Simulation summary

- Gd2Cu(SO4)2(TeO3)2 (P-1): r²SCAN+U, at 300 K with vibrations atomic volume at 300 K with phonon contributions (r2SCAN+U) 13.86 A^3/atom [observed: volume = 13.49 Å³/atom (100 K, diffraction)]